| formula | space group | measured | method | refractive index n (λ → ∞) | high-frequency dielectric constant | optical constant n at 589 nm | long-wavelength birefringence | birefringence Δn at 589 nm | direct-transition absorption onset at α = 1 × 10⁴ cm⁻¹ [eV] |
|---|---|---|---|---|---|---|---|---|---|
| orthorhombic MgSiP₂ | Pna2₁ | MgSiP2 (I-42d): electronic permittivity = 7.622 (single crystal, along c, ellipsometry) | r²SCAN shifted to the HSE06 gap | 2.76 | 7.61 | 3.00 | 0.034 | 0.054 | 2.91 |